## CoSi64 (R-3m, #166)
r2SCAN meta-GGA results
energy above hull: 44 meV/atom
cohesive energy: 4.64 eV/atom
density: 2.38 g/cm³

## RuCu3Al8 (C222)
r2SCAN meta-GGA results
lattice constant a: 4.902 Å
lattice constant b: 8.438 Å
lattice constant c: 8.543 Å

## CoBa3O5 (I4/mcm, #140)
r²SCAN+U and HSE06 results
remark: has imaginary modes
electronic permittivity: 4.24
refractive index: 2.06
birefringence: 0.077
reflectance below the gap: 0.120
electronic polarisability: 19.2 Å³ per formula unit
highest polar longitudinal frequency: 714 cm-1

## FeBi2F8 (C2/m, #12)
r²SCAN+U+rVV10 results
mean field temperature: 5.0 K
Curie Weiss temperature: -5.2 K
magnon bandwidth: 0.67 meV
fastest magnon speed: 0.36 km/s

## In0.79Hf0.21Ox glass
r²SCAN+rVV10 results
remark: a learned potential made the glass
density: 7.414 g/cm³
Young's modulus: 113 GPa
mean coordination of the cations: 5.78
mean bond length: 2.146 Å
formation energy: -2.23 eV/atom

## ordered In0.4Al0.6P (R3m, #160), -0.75% biaxial strain in the (10-10) plane
r2SCAN meta-GGA results
hole mass (harmonic mean over directions): 0.357 m_e
energy relative to the unstrained cell: 1.316 meV/atom
mean in-plane stress, positive in tension: -1.223 GPa

## ordered In0.875Al0.125Sb (F-43m, #216)
r²SCAN and r²SCAN+rVV10 results
highest polar longitudinal frequency: 291 cm-1

## Au4AgCuPd2 (P4/mmm, #123)
r2SCAN meta-GGA results
computed band gap with spin-orbit coupling: 0.00 eV

## SrZrO3 (C2/c)
r2SCAN meta-GGA results
density: 4.30 g/cm³
energy above competing phases: 237 meV/atom
cohesive energy: 6.56 eV/atom
observed: SrZrO3 (Pnma): density 5.48 g/cm³

## V4Mo3 (R-3m)
HSE06 hybrid DFT results
density of states within about 0.2 eV of the Fermi level: 0.724 states/eV per atom

## HfNiSi (F-43m), at 600 K
r2SCAN meta-GGA results
frequency below which heat is carried in 100 nm grains (50%): 80 cm-1
frequency below which heat is carried in 100 nm grains (90%): 133 cm-1

## thortveitite-type Sc2Ge2O7, Sc-site Fe
r²SCAN with HSE06 band edges results
remark: further charges may be stable; The perfect crystal gains by a distortion that a defect or a carrier set off in another calculation, so it is probably unstable at 0 K, and these numbers are for the undistorted form
unpaired electrons (charge +3): 2
unpaired electrons (charge +2): 3
unpaired electrons (charge +1): 4
unpaired electrons (charge 0): 5
unpaired electrons (charge -1): 4
unpaired electrons (charge -3): 0.00

## IrScLi2O6 (P2_1/c, #14)
r2SCAN meta-GGA results
sizes of spin moments (with spin-orbit coupling, Ir): 0.57 μB

## (111) CsCl-type ZnTi surface
r2SCAN meta-GGA results
work function: 3.7 eV

## Ni3Sn4 (001) (C2/m)/InGaAs2 (100) (P-4m2) [zincblende (110)] junction
r²SCAN+rVV10 results
remark: this method failed a lab check: work of separation
work of separation: 1.20 J/m²

## Ba2OBr2 (Ibam, #72)
r²SCAN+rVV10 shifted to the HSE06 gap results
refractive index at long wavelengths: 1.81
electronic permittivity: 3.29
refractive index at 589 nm: 1.85
birefringence at long wavelengths: 0.020
birefringence at 589 nm: 0.021
Abbe number: 37

## Bi2GeS4 (Pnma)
r²SCAN and r²SCAN+rVV10 results
electronic permittivity: 12.4
ionic permittivity: 42.2
refractive index: 3.52
birefringence: 0.391
reflectance below the gap: 0.310
electronic polarisability: 32.5 Å³ per formula unit

## ZnGaInO4 (P2/m, #10), defect pair of Ga-site Al and a Zn vacancy, an ordered alloy
HSE06 hybrid DFT results
remark: the host may rearrange around Al_Ga–v_Zn(+1); a lower state of Al_Ga–v_Zn(+1) may be missing; Al_Ga–v_Zn can rearrange into a lower defect; the host may rearrange around v_Zn(+1); a lower state of v_Zn(+1) may be missing
binding energy (positive if they attract) (Al_Ga(0) + v_Zn(+1) → Al_Ga–v_Zn(+1)): 0.04 eV

## La6RuBi2 (P-62m)
r²SCAN+rVV10 results
field gradient Vzz (Ru): 7.67 ×10²¹ V/m²
field gradient's asymmetry (Ru): 0.48
quadrupole coupling size (Ru): 85.3 MHz
highest NQR line (Ru): 24.6 MHz
field gradient Vzz (Bi): -4.79 ×10²¹ V/m²
field gradient's asymmetry (Bi): 0.91

## SrAuAl4Ge2 (P4/mmm)
r2SCAN meta-GGA results
computed band gap: 0.0 eV

## Pd2CuGa (P4/mmm)
DFT-LDA results
volume: 13 Å³ per atom

## Ca5As3F (I4/mcm, #140)
r2SCAN meta-GGA results
remark: without LO-TO splitting
highest zone-center phonon: 343 cm⁻¹

## Zn2Cu2LaCa2Si4 (Immm, #71)
r2SCAN meta-GGA results
unscreened plasma energy of free electrons: 3.07 eV
least unscreened plasma energy over polarisations: 2.22 eV
lowest plasmon: 14.02 eV
sunlight absorbed by an opaque piece: 51 %
daylight through a 10 nm film: 31 %
width of hyperbolic range: 0.00 eV

## SbAl3N4 (Cm, #8)
HSE06 hybrid DFT results
computed band gap: 2.2 eV

## RhRu (P-3m1, #164), +2% uniaxial strain along [11-20]
DFT (PBEsol) results
density of states within about 0.2 eV of the Fermi level: 1.180 states/eV per atom
energy relative to the unstrained cell: 6.930 meV/atom
uniaxial stress, positive in tension: 8.282 GPa

## VLaO4 (I4_1/a, #88)
HSE06+BSE results
remark: doubtful
binding energy of the lowest direct exciton: 1.266 eV
energy of the lowest bright exciton: 4.004 eV
refractive index at 589 nm with excitons: 2.240

## PdMg6Sb2 (P-62m, #189)
r2SCAN meta-GGA results
wavelength (dip in reflectance): 410 nm
reflectance (dip in reflectance): 46 %

## RbScO2 (P63/mmc)
r²SCAN+rVV10 results
volume: 14 Å³ per atom
observed: volume 14.63 Å³/atom (diffraction)

## Mn3P2O8 (P2_1/c, #14), neutral Mn vacancy, site 2a at 0 0 0, Mn-rich
r²SCAN+U results
change of net moment: 3 μB

## ScLiO2 (I4_1/amd, #141), O vacancy
r²SCAN with HSE06 band edges results
remark: further charges may be stable
zero phonon line (hole capture at charge +1): 3.24 eV
mean phonon energy (hole capture at charge +1): 61 meV
emission peak if radiative (hole capture at charge +1): 2.05 eV

## MoMnSe3Te (Pm, #6)
PBEsol+DMFT results
largest lasting moment of a d shell in the paramagnet: 1.999 μB
largest instantaneous moment of a d shell: 2.734 μB

## TaPd6Ag3 (P21/m)
r2SCAN meta-GGA results
field gradient Vzz (Ta): 4.07 ×10²¹ V/m²
field gradient's asymmetry (Ta): 0.15
quadrupole coupling size (Ta): 312 MHz
highest NQR line (Ta): 66.6 MHz